At the G0W0 with spin-orbit coupling level, Y₂Zr₂O₇ pyrochlore shows a theoretical band gap of 4.94 eV.

According to r2SCAN+rVV10, 1L-WSeTe/1L-MoTe₂ has a binding energy of 17.33 meV/Å², a spacing of 3.916 Å and an interface dipole of -0.065 eV.

At the r2SCAN with HSE06 band edges level, hydrogen in an interstitial position (Hᵢ) in YP₅ (P2₁/m, #11) (in the growth that favours it most) shows a formation energy with Fermi level at valence band top (charge +1) of 0.59 eV, a formation energy with Fermi level at valence band top (charge 0) of 1.25 eV and a formation energy with Fermi level at valence band top (charge -1) of 2.41 eV.

At the r²SCAN level, Bi₂HgPdO₆ (R3, #146) shows an electrons per atom (filled shells, Pd 4d) of 7.9, a band centre from the valence band top (filled shells, Pd 4d) of -3.89 eV, an electrons per atom (filled shells, O 2p) of 5.0 and a band centre from the valence band top (filled shells, O 2p) of -3.15 eV.

According to r²SCAN, CoSn (Pnma, #62) has a mean Bader charge (Co) of -0.21 e and a mean Bader charge (Sn) of 0.21 e.

At the r2SCAN+rVV10 level, tetragonal Bi₂O₂Se(103) grown on foordite SnNb₂O₆(111̄) shows a work of separation of 0.912 J/m², a shortest distance across of 2.05 Å and an interface dipole of -0.834 eV.

According to HSE06+SOC, hole-type charge carriers in beta-BiAsO₄ has a highest power factor over relaxation time (300 K) of 17 ×10¹⁰ W/(m K² s), a highest power factor over relaxation time (600 K) of 35 ×10¹⁰ W/(m K² s) and a highest power factor over relaxation time (900 K) of 48 ×10¹⁰ W/(m K² s).

At the r2SCAN+U level, Ba2InMoO6 (R-3m) shows a density of 6.48 g/cm³.

At the r2SCAN+U level, NaYbCu2F8 (I422) shows a formation energy of -2.85 eV per atom.

At the HSE level, UNI (P4/nmm, #129) shows a theoretical band gap of 1.26 eV.

According to HSE06+SOC, conduction-band electrons in La₂HfO₅ (Pnma, #62) has a highest power factor over relaxation time (with a coefficient of at least 100 microvolt per K, 300 K) of 2.9 ×10¹⁰ W/(m K² s) and a highest power factor over relaxation time (with a coefficient of at least 100 microvolt per K, 600 K) of 9.2 ×10¹⁰ W/(m K² s).

Experimentally, LaTiO3 (Pm-3m) has a volume of 12.05 Å³/atom (diffraction). According to r2SCAN+U, LaTiO3 (R-3c) has a volume of 12.5 Å³ per atom.

According to HSE06+SOC, conduction-band electrons in HBO₂ (P2₁/c, #14) has a highest power factor over relaxation time (300 K) of 4.0 ×10¹⁰ W/(m K² s) and a highest power factor over relaxation time (900 K) of 27 ×10¹⁰ W/(m K² s).

At the HSE level, a scandium monovacancy (VSc) in ScPSe₃S (P1̄, #2) (remark: further charges may be stable) shows a transition level above valence band (+2/+1) of 0.07 eV, a transition level below conduction band (+2/+1) of 1.94 eV, a transition level above valence band (+1/-1) of 0.80 eV, a transition level below conduction band (+1/-1) of 1.20 eV, a transition level above valence band (-1/-3) of 1.76 eV and a transition level below conduction band (-1/-3) of 0.25 eV.

According to r2SCAN+rVV10, LaBiZnO₄ (P2₁/m, #11) has a volume of 15.6 Å³ per atom.

At the r2SCAN+SOC level, K₂PdAt₄ (P4/mmm, #123) shows a r2SCAN gap with the coupling of 0.20 eV.

At the r2SCAN+SOC level, conduction-band electrons in Ag₃PO₄ (Pmn2₁, #31) (remark: The undoped crystal's own electrons and holes change the coefficient by 10 μV/K or more up to 10¹⁸ per cm³ at 600 K and up to 10¹⁹ at 900 K, and the second set's often at heavier doping and lower temperature too. Those values hang on the gap, and on giving electrons and holes the same relaxation time. r2SCAN usually makes a gap too narrow. HSE06 gives these bands a gap of 1.85 eV) shows a Seebeck coefficient at 600 K (doping 1e+18 per cm³) of -456 μV/K, a Seebeck coefficient at 600 K (doping 1e+19 per cm³) of -277 μV/K and a Seebeck coefficient at 600 K (doping 1e+20 per cm³) of -110 μV/K.

According to r2SCAN with HSE06 band edges, F on O's site in TbPO4 (I41/amd) has a zero phonon line (hole capture at charge -1) of 4.39 eV, a relaxation energy (hole capture at charge -1) of 2.03 eV, a mean phonon energy (hole capture at charge -1) of 70 meV, a classical barrier to nonradiative capture (hole capture at charge -1) of 0.69 eV, an emission peak if radiative (hole capture at charge -1) of 2.36 eV and an emission width at 300 K (hole capture at charge -1) of 0.95 eV.

At the TM level, In₂Al₂AsSb₃ (P4̄m2, #115) shows a theoretical smallest direct gap of 0.424 eV.

At the r2SCAN+rVV10 level, SrAl₂Se₂S₂ (Cccm, #66) (at 600 K) shows a frequency below which heat is carried in 100 nm grains (50%) of 56 cm-1 and a frequency below which heat is carried in 100 nm grains (90%) of 184 cm-1.

At the r²SCAN level, IrSbP (P2₁/c, #14) (at 600 K) shows a cubic forces at classical thermal displacements percent of harmonic of 17, a four phonon percent of heat carrying phonons scattering of 5 and a tunnelling percent of conductivity of 1.

According to r²SCAN, LaRuIrP2 (P4/nmm) has an elastic constant (C11) of 309 GPa, an elastic constant (C12) of 127 GPa, an elastic constant (C13) of 109 GPa, an elastic constant (C33) of 255 GPa, an elastic constant (C44) of 89.1 GPa and an elastic constant (C66) of 99.6 GPa.

At the r²SCAN level, a Hf₃Pt/a-SiO₂ gate stack (remark: a learned potential made the glass) shows an effective work function of 3.698 eV, a work function of the parted electrode of 3.529 eV and a unrelaxed work of separation of 2.971 J/m².

At the r²SCAN level, CaSc2S4 (Cmcm) shows a nearest neighbours (Sc–S) of 2.51 Å and a nearest neighbours (Ca–S) of 2.75 Å.

According to r²SCAN, La2Au4AlSi3 (P-4m2) has a plasma frequency of 4.55 eV, a rms Fermi velocity of 7.15 ×10⁵ m/s, a resistivity times mean free path of 17.7 ×10⁻¹⁶ Ω m², a lowest plasma frequency of 3.49 eV, a highest plasma frequency of 4.99 eV and a resistivity times mean free path along best axis of 14.7 ×10⁻¹⁶ Ω m².

At the r2SCAN+rVV10 level, YSb3S6 (P21/m) shows a hole mass (along b) of 0.76 m_e, a hole mass (at 12° from [10−1]) of 1.1 m_e and a hole mass (at 10° from [101]) of 1.7 m_e.

According to r2SCAN+SOC, CdZnGe₂As₄ (I4̄, #82) (remark: The undoped crystal's own electrons and holes change the coefficient by 10 μV/K or more up to 10¹⁹ per cm³ at 600 K and up to 10¹⁹ at 900 K, and the second set's often at heavier doping and lower temperature too. Those values, of which some even have their sign reversed, hang on the gap, and on giving electrons and holes the same relaxation time. r2SCAN usually makes a gap too narrow. HSE06 gives these bands a gap of 0.69 eV) has a undoped conductivity over relaxation time (a, 300 K) of 0.0064 ×10¹⁸ per Ω m s, a undoped conductivity over relaxation time (a, 600 K) of 0.19 ×10¹⁸ per Ω m s, a undoped conductivity over relaxation time (a, 900 K) of 0.72 ×10¹⁸ per Ω m s, a undoped conductivity over relaxation time (c, 300 K) of 0.0076 ×10¹⁸ per Ω m s, a undoped conductivity over relaxation time (c, 600 K) of 0.22 ×10¹⁸ per Ω m s and a undoped conductivity over relaxation time (c, 900 K) of 0.80 ×10¹⁸ per Ω m s.

At the r2SCAN+rVV10 level, CuNb₄Se₈ (C2/m, #12) shows a states at the Fermi level per eV per atom of its element (Cu 3d) of 0.37, a states at the Fermi level per eV per atom of its element (Nb 4d) of 0.96 and a states at the Fermi level per eV per atom of its element (Se 4p) of 0.19.

According to r2SCAN+rVV10, tetragonal Ta₅Ge₃(110) grown on trigonal GaAsO₄(011̄2) has a shortest distance across of 1.99 Å.

According to r2SCAN+rVV10, a (001)-oriented AgCd₂AlTe₄ surface (I4̄2m, #121) (half a plane of Cd termination above 2 Te) has a surface energy of 0.45 J/m².

At the r²SCAN level, Sr₂AgNpS₅ (Cmc2₁, #36) shows a theoretical band gap of 0.55 eV.

According to r²SCAN, Ca₆Si₂ON (Fm3̄m, #225) has a states at the Fermi level per eV per atom of its element (Ca 3d) of 0.28, a states at the Fermi level per eV per atom of its element (Si 3p) of 1.50, a states at the Fermi level per eV per atom of its element (O 2p) of 0.027 and a states at the Fermi level per eV per atom of its element (N 2p) of 0.077.